Calculated properties

Formula; Space group; Case; Method; Volume [Å³/atom]; measured
AgZnF3; R-3c; -; r²SCAN; 12.4; AgZnF3 (Pm-3m): volume = 11.77 Å³/atom (diffraction)
Ga3AuY; I4mm; -; r²SCAN; 19.1; -
BaInGaO4; Imma; -; GGA-PBEsol; 14.6; -
magnesium orthosilicate; Fd-3m; biaxial ε∥ = -2.4%, (001) plane; r²SCAN; 9.1; unstrained Mg2SiO4 (Fd-3m): volume = 9.36 Å³/atom (diffraction)
SnNb2Zr2Ge; Cmcm; -; PET-OMat-S (machine-learned potential); 20.2; -
RhIrMo2; P4/mmm; biaxial ε∥ = +2.4%, (001) plane; MACE-MPA-0 (machine-learned potential); 15.3; -
Mo2SnO8; C2/m; without spin polarization; r2SCAN+U; 15.8; -
Ge5C; I-4m2; -; OFR2; 18.6; -